DFT results

Ca4Mg3Ir2 (C2/m) was studied in DFT (r2SCAN), where its C46 equals -4.1 GPa.

Within DFT (r2SCAN), Sc2AlGe2 (P4/mbm) is found to have an orbital-resolved DOS at EF for Sc 3d (eV⁻¹ per Sc atom) of 0.57, an orbital-resolved DOS at EF for Al 3p (eV⁻¹ per Al atom) of 0.091, an orbital-resolved DOS at EF for Ge 4s (eV⁻¹ per Ge atom) of 0.016 and an orbital-resolved DOS at EF for Ge 4p (eV⁻¹ per Ge atom) of 0.18.

Within r2SCAN+U and HSE06, Mn1 O11 P4 (P2_1/c, No. 14) is found to have an ε_inf of 2.37, an ionic dielectric constant of 2.73, a refraction index of 1.54, a Δn of 0.029, a sub-gap reflectivity R of 0.045 and an optical polarizability of 16.4 Å³ per formula unit.

Within DFT (r2SCAN), SrIrGa (C2/m) is found to have an ωp of 3.71 eV, a Fermi velocity vF (rms) of 4.13 ×10⁵ m/s, an electrical resistivity times electron MFP of 16.6 ×10⁻¹⁶ Ω m², an ωp,min of 2.27 eV, a largest principal plasma frequency of 4.28 eV and a ρ0λ along the best axis of 12.8 ×10⁻¹⁶ Ω m².

Within r2SCAN+rVV10, MgBr2(0001)/InGaO3(0001) is found to have a work of separation per unit area of 0.190 J/m^2, a closest atomic contact across the interface of 3.26 Å and an interface dipole of -0.166 eV.

Ca5 Ge6 Ni6 (Im-3m, No. 229) was studied in DFT (r2SCAN), where its real permittivity ε′ at 633 nm equals 4.7 and its imaginary permittivity ε″ at 633 nm equals 18.

Li3SbO4 (P2/c) was studied in DFT (r2SCAN), where its aa component of the lattice thermal conductivity tensor at 300 K (BTE with r2SCAN force constants) equals 3.96 W/m-K, its lattice thermal cond. κ_latt ∥ b (T = 300 K, r2SCAN, Boltzmann eq.) equals 4.21 W/m-K, its phonon thermal conductivity along the c axis at 300 K from r2SCAN Boltzmann transport calculations equals 5.31 W/m-K, its phonon MFP at 50% of cumulative κL at 300 K from the Boltzmann transport equation with r2SCAN equals 37.3 nm, its r2SCAN-BTE orientationally averaged lattice thermal conductivity at 300 K in the isotopically pure limit equals 4.47 W/m-K and its proportion of heat-carrying phonon scattering due to four-phonon interactions in an r2SCAN BTE calculation at 300 K equals 10.0 %.

Within hybrid DFT (HSE06), Mo1 Se2 Te4 W2 (P3m1, No. 156) is found to have a calculated lowest direct bandgap of 0.41 eV, a bandgap calculated with spin–orbit coupling (SOC) of 0.12 eV and a calculated smallest direct gap including spin–orbit coupling (SOC) of 0.12 eV.

YAuAl4 (Cmcm) was studied in DFT (r2SCAN), where its wavelength of the dip in reflectivity equals 720 nm and its reflectivity at the dip equals 59 %.

Al1 Co2 Sc1 (Pm-3m, No. 221) was studied in DFT (r2SCAN) (remark: doubtful: the cells may be in different spin or electronic states, so their differences needn't come from the stated change), where its cell parameter a equals 5.931 Å.

Within DFT (r2SCAN), As1 Mn1 Ni1 (Pnma, No. 62) is found to have a ρ_calc of 7.53 g cm⁻³, an energy relative to competing phases of 17 meV/atom, a crystal binding energy relative to isolated atoms of 3.98 eV per atom and a density of states at the Fermi energy of 0.24 per eV per atom.

R-Nb2O5 (C2/m, No. 12) was studied in r2SCAN0, where its V/N equals 13.7 Å3/atom. Measurements on it find a volume of 14.64 Å³/atom (diffraction).

AlB2-type TiB2 was studied in DFT (r2SCAN), where its G-modulus equals 266.5 GPa and its elastic modulus equals 596 GPa. In the lab, it shows a shear modulus of 230 GPa (300 K) and a Young's modulus of 570 GPa (ceramic, commercial tile, manufacturer's static value).

Hf1 Ru4 Y3 (R-3m, No. 166) was studied in DFT (r2SCAN), where its V/N equals 18.7 Å3/atom.

Within DFT (r2SCAN), Ac3 Al2 O9 Rh1 (P-3m1, No. 164) is found to have a conduction-band density-of-states effective mass of 2.7 m_0, an effective DOS Nc (T = 300 K) of 1.1e+20 cm^-3, an energy of the next conduction band above the lowest one of 0.57 eV, a hole effective mass of 3.1 m_0, a mh* (DOS) of 11 m_0 and a valence-band effective DOS at 300 K of 9.3e+20 cm^-3.

Within DFT (r2SCAN), As1 C2 Zr4 (Cmcm, No. 63) is found to have an ωp of 2.87 eV, a Fermi velocity vF (rms) of 4.18 ×10⁵ m/s, an electrical resistivity times electron MFP of 26.4 ×10⁻¹⁶ Ω m², an ωp,min of 2.18 eV, a largest principal plasma frequency of 3.52 eV and a ρ0λ along the best axis of 18.5 ×10⁻¹⁶ Ω m².

Li1 N3 Si2 (Cmc2_1, No. 36) was studied in the Bethe-Salpeter equation (on r2SCAN's bands), where its S1 exciton binding energy (BSE) equals 0.759 eV, its E(S1) − E(T1) equals 233.1 meV, its oscillator strength of the first bright exciton along its strongest polarization direction equals 0.7 per nm³ and its total oscillator strength f_tot of the first bright exciton equals 0.23 per nm³.

Ge1 Sb6 Zr10 (P-31m, No. 162) was studied in DFT (r2SCAN), where its density of states at the Fermi level with spin-orbit coupling equals 0.55 per eV per atom.

Pd(111)/Ti2N(101) (anti-rutile type) was studied in r2SCAN+rVV10 (remark: this method failed its lab check), where its interface separation energy equals 4.12 J/m^2, its adhesion work (no more than twice the surface energy of the metal) equals 3.78 J/m^2 and its wetting angle equals 0 deg.

Within DFT (r2SCAN), B2 FeSi is found to have a B0 of 273 GPa. When it is measured, the bulk modulus is 225 GPa (powder, experimental equation of state to 67 GPa).

Mo1 O6 Rb1 Sb1 (P4_1, No. 76) was studied in hybrid DFT (HSE06), where its calculated VBM–CBM gap equals 3.78 eV.

Within DFT (r2SCAN), B2 Cr1 Fe1 (Pmc2_1, No. 26) is found to have a Vzz at the Cr nucleus of -1.36 ×10²¹ V/m², an EFG asymmetry (Cr) of 0.74, an unsigned quadrupole coupling constant (QCC) of Cr of 4.95 MHz, a max. NQR freq. (Cr) of 2.69 MHz, a Vzz at the Fe nucleus of 2.43 ×10²¹ V/m² and an EFG asymmetry (Fe) of 0.30.

Ba7 Ga4 Ge9 (Fmm2, No. 42) was studied in DFT (r2SCAN), where its DOS at EF equals 0.37 per eV per atom.

Within r2SCAN+rVV10, HfSiOx glass (Hf:Si = 93:7) (remark: a learned potential made the glass) is found to have a mean Born effective charge (BEC) on hafnium atoms of 4.96 e, a mean Born effective charge (BEC) on oxygen atoms of -2.43 e and a mean Born effective charge (BEC) on silicon atoms of 3.66 e.

Within r2SCAN+rVV10, alpha-MoO3 (Pnma) (at 300 K) is found to have a median mean free path Λ of thermal energy carriers of 15 nm, a median speed of heat-carrying phonons of 3.1 km s⁻¹ and a median τph (heat carriers) of 5.1 ps.

Within DFT (r2SCAN), a neutral Sr vacancy in O16 Sr2 Ti7 (R-3, No. 148) (strontium-rich environment) is found to have a formation energy E_f of 7.08 eV.

C on the O site in zinc-tin-oxygen glass (20 at.% Zn, 20 at.% Sn and 60 at.% O) (site-averaged) was studied in DFT (r2SCAN) (remark: the same calculation in HSE06 failed its lab check; a learned potential made the glass), where its charge-state transition level (0/-1) referenced to the VBM equals 2.09 eV, its charge-state transition level (-1/-2) referenced to the VBM equals 1.72 eV, its charge-state transition level (+2/0) referenced to the VBM equals 1.92 eV and its charge-state transition level (0/-2) referenced to the VBM equals 1.91 eV.

Within DFT (r2SCAN), the Ir1 Ta1 (111) surface (Cmcm, No. 63) is found to have a surface energy per unit area of 2.44 J/m^2.

Within r2SCAN with spin–orbit coupling, Ag2 Mg1 Se4 Si1 (I-42m, No. 121) is found to have an intrinsic Seebeck coefficient at 900 K of -531 μV K⁻¹.

Cr3 Na4 Np1 S8 (R-3m, No. 166) was studied in DFT (r2SCAN), where its V/N equals 19.4 Å3/atom.

As1 Au1 Pd4 (C2/m, No. 12) was studied in DFT (r2SCAN), where its intensity reflection coefficient at 450 nm equals 53 %, its intensity reflection coefficient at 550 nm equals 58 %, its intensity reflection coefficient at 633 nm equals 60 % and its intensity reflection coefficient at 650 nm equals 60 %.

Within r2SCAN+DMFT at 600 K with a fixed double counting, barringerite (Fe2P) is found to have a magnetic-ion character at the poorer band edge in DMFT, set to 0 if gapless or if a wide band determines the gap of 0.00 % and a DMFT lasting moment m averaged over the Fe sites of 0.64 μB.